Laboratory data

Task: give the experimental result for Sr2CoO2Br2 (I4/mmm, Z = 2, powder X-ray diffraction).
Answer: cell volume 274.3 Å³